| Crystal | Symmetry | Case | Theory | Remark | Result | measured |
|---|---|---|---|---|---|---|
| Zr-Zn compound Zr<sub>3</sub>Zn<sub>2</sub> | P4<sub>2</sub>/mnm | - | r²SCAN | - | formation energy from the elements -0.2 eV/atom | - |
| Rb<sub>3</sub>BAs<sub>2</sub> | C2/c | at 3 GPa | r²SCAN+rVV10 | - | atomic volume 30 Å³/atom | Rb3BAs2 (C2/c) at ambient pressure: volume = 34.62 Å³/atom (diffraction) |
| Fe4Co | Fmmm | - | r²SCAN + spin-orbit coupling | - | μ<sub>orb</sub> of Co (spins ∥ a) 0.069 μB; m<sub>orb</sub>(Co) for M ∥ b 0.065 μB | - |
| Ba-Zn-In-Sn compound BaZnIn<sub>2</sub>Sn | Imm2 | - | r²SCAN | - | bulk modulus B<sub>0</sub> 45 GPa | - |
| Mg-Zn-Ga compound Mg<sub>3</sub>ZnGa | C2/m | - | r²SCAN | - | partial DOS of Zn 3d states at E<sub>F</sub> per eV and Zn atom 0.004; partial DOS of Ga 4s states at E<sub>F</sub> per eV and Ga atom 0.073; partial DOS of Ga 4p states at E<sub>F</sub> per eV and Ga atom 0.47 | - |
| Ni-Cu-Cd-Zn compound NiCuCd<sub>2</sub>Zn<sub>2</sub> | P4mm | - | the RPA on the bulk modulus (on r²SCAN's orbitals) | - | RPA bulk modulus 95 GPa | - |
| IGZO | P2/m | (Hf<sub>In</sub> + Va<sub>Ga</sub>) complex, an ordered alloy | PBE0 | the host may rearrange around Hf_In–v_Ga(+1); Hf_In–v_Ga can rearrange into a lower defect; the host may rearrange around v_Ga(0); v_Ga can rearrange into a lower defect | pairing energy for Hf<sub>In</sub><sup>+1</sup> + Va<sub>Ga</sub><sup>0</sup> -> (Hf<sub>In</sub>-Va<sub>Ga</sub>)<sup>+1</sup> (energy cost of separating the pair) 0.17 eV | - |
| C<sub>4</sub>H<sub>3</sub>N<sub>3</sub>O<sub>4</sub>Zn | Pca2<sub>1</sub> | - | r²SCAN+rVV10 | - | principal EFG component V<sub>zz</sub> at the Zn site -3.50 ×10²¹ V/m²; η of the EFG at Zn 0.48; Zn quadrupolar coupling constant C<sub>Q</sub> (absolute value) 10.3 MHz; highest NQR transition frequency for Zn 2.97 MHz | - |
| Y<sub>3</sub>Fe<sub>4</sub>CmO<sub>12</sub> | Pm | - | r²SCAN+U | - | spin splitting between the valence band edges 0.19 eV; CBM offset between the two spin channels 0.00 eV | - |
| chalcopyrite GaSb<sub>0.5</sub>As<sub>0.5</sub> | - | O<sub>Sb</sub> defect, in the growth that favours it most | r²SCAN+rVV10 with HSE06 band edges | further charges may be stable | charge-state 0 formation energy (E<sub>F</sub> at the VB maximum) 2.95 eV; charge-state -1 formation energy (E<sub>F</sub> at the VB maximum) 3.01 eV; charge-state -2 formation energy (E<sub>F</sub> at the VB maximum) 4.30 eV; charge-state -3 formation energy (E<sub>F</sub> at the VB maximum) 5.74 eV | - |
| Cu<sub>2</sub>Ta<sub>3</sub>NbO<sub>11</sub> (copper tantalum niobium oxide) | Cc | - | r²SCAN+U | - | crystallographic density D<sub>x</sub> 7.46 g/cm^3; formation energy ΔE<sub>cp</sub> relative to the most competing phases 26 meV atom⁻¹ | - |
| Co5Zn4 | I4/mmm | - | r²SCAN | - | lightness in the CIE L*a*b* color space 80; redness (a*) 0.00; b* (CIELAB color) 7; metric chroma C*<sub>ab</sub> 7 | - |
| Ca<sub>2</sub>LaNbO<sub>6</sub> (calcium lanthanum niobium oxide) | Pc | Va<sub>La</sub> defect | HSE | - | (+3/+2) defect level below the bottom of the conduction band 4.79 eV; (+2/+1) defect level below the bottom of the conduction band 4.03 eV; (+1/0) defect level above the top of the valence band 1.58 eV; (+1/0) defect level below the bottom of the conduction band 3.52 eV | - |
| Pd6Ga2P | P-62m | - | r²SCAN | - | shear modulus G 47.4 GPa; Young's modulus of elasticity 130 GPa; Poisson coefficient 0.37; crystallographic density D<sub>x</sub> 10.3 g/cm^3; K 172 GPa; universal anisotropy 1.6 | - |
| Nb2Co2GaSb | I-42d | - | r²SCAN + spin-orbit coupling | The undoped crystal's own electrons and holes change the coefficient by 10 μV/K or more up to 10¹⁹ per cm³ at 900 K, and the second set's often at heavier doping and lower temperature too. Those values hang on the gap, and on giving electrons and holes the same relaxation time. HSE06 gives these bands a gap of 1.22 eV | undoped electrical conductivity over relaxation time at 600 K 0.00065 ×10¹⁸ per Ω m s; undoped electrical conductivity over relaxation time at 900 K 0.034 ×10¹⁸ per Ω m s | - |
| Ti<sub>4</sub>Ni<sub>4</sub>Ge<sub>7</sub> (titanium nickel germanide) | I4/mmm | (301) surface plane, no spin | r²SCAN | - | E<sub>vac</sub> − E<sub>F</sub> 4.7 eV | - |